At the HSE06 level, rhombohedral BaMn(SO$_4$)$_2$ (R-3) shows a calculated electronic band gap of 6.30 eV.
According to HSE06, a random alloy of Y0.5Gd0.5TiO3 (Pnma) has a calculated electronic band gap of 2.11 eV.
At the HSE06 level, orthorhombic LiCuThS$_3$ (Cmcm) shows a calculated electronic band gap of 2.60 eV.
At the r²SCAN level, rhombohedral K$_2$InBiCl$_6$ (R3) shows a calculated electronic band gap of 2.68 eV.
At the HSEsol level, monoclinic KLa$_2$NbO$_6$ (C2/m) ((001) biaxial strain, ε = +1%) shows a calculated electronic band gap of 5.23 eV.
According to HSE06, monoclinic FeS$_2$ (C2/m) has a calculated electronic band gap of 1.82 eV.
According to HSE06+D3(BJ), an ultrathin sheet of rhombohedral Hf$_2$VS$_6$ (R-3) (layer count 1) (remark: doubtful) has a calculated electronic band gap of 0.75 eV.
In the lab, BaZnOS (Cmcm) shows a band gap of 3.9 eV (powder, diffuse reflectance). According to GW (G0W0 from r²SCAN), orthorhombic BaZnOS (Cmcm) has a calculated electronic band gap of 3.98 eV.
According to r²SCAN+SOC, orthorhombic W$_3$S$_8$O (Cmmm) (P = 6 GPa) has a calculated electronic band gap of 0.00 eV.
According to r²SCAN+U+rVV10, trigonal NaTl$_3$Mn$_2$Cl$_9$ (P-3m1) has a calculated electronic band gap of 0.00 eV.
At the HSE06 level, trigonal Ca$_3$TeS$_2$ (P-3m1) shows a calculated electronic band gap of 2.00 eV.
According to DD-PBE0, triclinic Ga2ZnSeSTe2 (P1) has a calculated electronic band gap of 2.03 eV.
At the r²SCAN+U level, Co2HTeO6 (P1) shows a calculated electronic band gap of 2.89 eV.
According to r²SCAN, MoRh2Cu (I4/mmm) has a calculated electronic band gap of 0.00 eV.
According to r²SCAN, orthorhombic Pb$_3$Si$_2$C$_3$ (Fmm2) has a calculated electronic band gap of 0.00 eV.
At the r²SCAN+rVV10 level, triclinic CsSnSe$_3$ (P-1) shows a calculated electronic band gap of 1.33 eV.